Crystal	Space group	System	experiment	Method	Bulk modulus [GPa]
TaNiB	Cmcm	-	-	GGA-PBE	255
Ga2AlSbAs2	P3m1	-	-	GGA-PBEsol	61
CaAl₂Ga₂	P-3m1	-	-	GGA-PBEsol	51
K₃Nb₂W₂O₁₂	P-4m2	-	-	GGA-PBE	153
B1 calcium monotelluride	-	-	bulk modulus 41.8 GPa (high-pressure X-ray diffraction)	GGA-PBEsol	41
ReAl₂	P6₃/mmc	-	-	PET-OMat-S (machine-learned potential)	128
carbon	Fd-3m	at a pressure of 6 GPa	C (diamond, Fd-3m) at ambient pressure: bulk modulus 435 GPa	PET-OMAD-S (machine-learned potential)	448
B1 scandium(III) nitride	-	-	bulk modulus 221 GPa (powder, synchrotron XRD in a diamond anvil cell to 53.9 GPa)	GGA-PBEsol	214
TaRu₂Al	P4/mmm	-	-	r²SCAN	245
Al₇CrO₁₀(OH)₄	P1	-	-	r2SCAN+U	205
AgTlSe2	I-42d	-	-	GGA-PBEsol	50
scandium oxysulphide	P6₃/mmc	-	-	r²SCAN	151
YTe₂	P4/nmm	-	-	r²SCAN	62
hexagonal titanium diboride	-	-	bulk modulus 244 GPa	GGA-PBEsol	266
V₂Re₃Ru₂Al₃	P4/mmm	-	-	r²SCAN	253
Mo₂CSi	P-6m2	-	-	r²SCAN	269
CaAl2Si2-type BaMg₂As₂	P-3m1	-	-	GGA-PBEsol	49
diamond cubic elemental silicon	-	at a pressure of 6 GPa	Si (cubic, Fd-3m) at ambient pressure: bulk modulus 100 GPa	GGA-PBE	114
cubic boron antimonide	-	-	-	PET-OMAD-S (machine-learned potential)	99
hexagonal CoNiP	-	-	-	r²SCAN	237
NbTi3N4	Cmmm	-	-	r²SCAN	303
rocksalt cadmium monoxide	-	at a pressure of 6 GPa	CdO (Fm-3m) at ambient pressure: bulk modulus 140 GPa	GGA-PBEsol	175
Ta3Si5P	C2	-	-	r²SCAN	194
TmPdPtSn	F-43m	-	-	GGA-PBE	121
alpha-potassium acid fluoride	I4/mcm	at a pressure of 8 GPa	KHF2 (I4/mcm) at ambient pressure: bulk modulus 25.1 GPa (powder)	PET-OMAD-S (machine-learned potential)	65
AuAg₂In	P-3m1	-	-	GGA-PBEsol	103
SrCaRh4B4	F222	-	-	r²SCAN	157
actinium dihydride	Fm-3m	-	-	r²SCAN	57
AlSbO₃	R3m	-	-	r2SCAN+rVV10	121
Ti₂CuAl	I4/mmm	-	-	EAM (force field)	102
VPd₂	Immm	-	-	GGA-PBEsol	223
Mg₅InGa	Ima2	-	-	r²SCAN	47